Calculated properties

Hf2FePtSb2 (I-42d); r2SCAN; bulk-to-shear modulus ratio: 2.01; longitudinal sound velocity: 4.63 km s⁻¹; transverse wave speed cT: 2.53 km s⁻¹; mean sound velocity vm: 2.82 km s⁻¹; characteristic Debye temperature Θ: 310 K; minimum lattice thermal conductivity: 0.73 W/(m·K)
MnLaN2 (Pmmn, #59), at a temperature of 600 K; r2SCAN; lattice thermal conductivity: 4.1 W/(m·K); monoisotopic lattice thermal conductivity: 4.1 W/(m·K); lattice thermal conductivity at a grain size of 100 nm: 3.2 W/(m·K); lattice component of thermal diffusivity: 1.4 mm²/s; heat capacity at constant volume (Cv): 2.92 MJ/(m³ K); heat-capacity-weighted anharmonic phonon linewidth as a percentage of frequency: 5.1
tetragonal InTlTe2 (I4/mcm, #140); r²SCAN+rVV10 with the gap of HSE06, with independent particles; extinction coefficient k of the film at 193 nm: 2.24; film refractive index at 193 nm: 1.17
Y4GePTe2 (Cmmm); r2SCAN; density of electronic states g(E) within roughly 0.4 eV on either side of the Fermi level: 0.247 states/eV per atom
NbW2VSi4 (Pmm2, #25); MS1 (remark: doubtful: it includes the strain energy of another functional's geometry); E_form: -0.04 eV atom⁻¹
AlGaNSb (Cc, #9); HSE06; CBM effective mass: 0.12 m_e
YRbS4 (P4/nbm, #125), at a temperature of 600 K; r2SCAN; heat-carrier mean free path (median): 6.6 nm; v_median of heat-carrying phonons: 2.5 km s⁻¹; median relaxation time of heat-carrying phonons: 2.8 ps
ordered Mg0.5Zn0.5O (R-3m, #166); GLLB-SC; theoretical lowest direct bandgap: 5.223 eV [experimental value: Mg0.5Zn0.5O (alloy, P63mc): band gap 4.5 eV (film)]
C18H14N2O2S2 (P21/c); HSE06+D3(BJ); theoretical bandgap: 2.70 eV [experimental value: optical gap 2.46 eV (diffuse reflectance)]
Sn2Cu4Sr (I4/mcm, #140); r2SCAN; phonon cut-off frequency ν_max: 229 cm⁻¹; average phonon frequency: 126 cm⁻¹; Debye temperature from the mean lattice vibrational frequency: 242 K; width of the largest phonon bandgap: 0 cm⁻¹; vibrational energy at 0 K: 23.5 meV per atom; gravimetric heat capacity at constant volume (298 K): 0.291 kJ/(kg K)
VTaO4 (P2_1/c, #14); r²SCAN+U; E_hull: 8 meV per atom; ρ_calc: 7.35 g cm⁻³; energy of formation including the spin-orbit interaction: -2.949 eV atom⁻¹
GaNbO4 (C2/m), Mg on Ga's site; r²SCAN with HSE06 band edges; (0/-) CTL above the VBM: 0.87 eV; (0/-) CTL below the CBM: 4.25 eV
cubic antiperovskite Mg3AsN; r2SCAN; CBM effective mass: 0.33 m_e
Pd3FeBi2O8 (P-1, #2), at a temperature of 300 K; r²SCAN+U (remark: metallic, and in good metals electrons carry most of the heat; the lattice part leaves out scattering by electrons, so may be too high); lattice thermal conductivity: 4.8 W/(m·K); monoisotopic lattice thermal conductivity: 4.8 W/(m·K); lattice thermal conductivity at a grain size of 100 nm: 3.3 W/(m·K); lattice component of thermal diffusivity: 1.8 mm²/s; heat capacity at constant volume (Cv): 2.62 MJ/(m³ K); heat-capacity-weighted anharmonic phonon linewidth as a percentage of frequency: 1.7
AuTi6Sb2 (P-62m, #189); r2SCAN; Sb-site Vzz: 7.84 ×10²¹ V/m²; electric field gradient asymmetry η at the antimony nucleus: 0.00; abs(CQ) for Sb: 103 MHz; highest zero-field quadrupole resonance frequency of the Sb nuclei: 30.9 MHz
Ti2PbO5 (Pmmn, #59); r2SCAN; O rms displacement ⟨u²⟩^(1/2) per Cartesian component at 0 K: 6.1 pm; O rms displacement ⟨u²⟩^(1/2) per Cartesian component at 300 K: 10.1 pm; Ti rms displacement ⟨u²⟩^(1/2) per Cartesian component at 0 K: 3.9 pm; Ti rms displacement ⟨u²⟩^(1/2) per Cartesian component at 300 K: 7.7 pm; Pb rms displacement ⟨u²⟩^(1/2) per Cartesian component at 0 K: 3.7 pm; Pb rms displacement ⟨u²⟩^(1/2) per Cartesian component at 300 K: 10.7 pm
MgCu2SiSe4 (Pmn21), Ge substituting for Si, 1 in 4; MACE-MPA-0 (machine-learned potential); substitution energy: 0.39 eV
HfMn3P2 (I4mm); PBEsol (remark: without LO-TO splitting); ω_max(Γ): 411 cm⁻¹
SnHfGa2O7 (P-1, #2); HSE06; volume: 11.6 Å3/atom
BaSe2S (Cc, #9); r²SCAN+rVV10; E_hull: 178 meV per atom; E_coh: 3.79 eV atom⁻¹; ρ_calc: 4.16 g cm⁻³
Bi2Sn3In7 (P2/m, #10); r2SCAN; Fermi-level density of states: 0.45 per eV per atom
nitronium nitrate (N2O5) (P6_3/mmc, #194); evGW0; theoretical bandgap: 6.13 eV
CoAl2 (Fm-3m), on the lattice of PtAl2; HSE06 (remark: doubtful; without LO-TO splitting); ω_max(Γ): 264 cm⁻¹
Sc5S2 (C2/c, #15); r2SCAN; optical dielectric constant (real part, 633 nm): -0.05; imaginary relative permittivity (2nk) at 633 nm: 12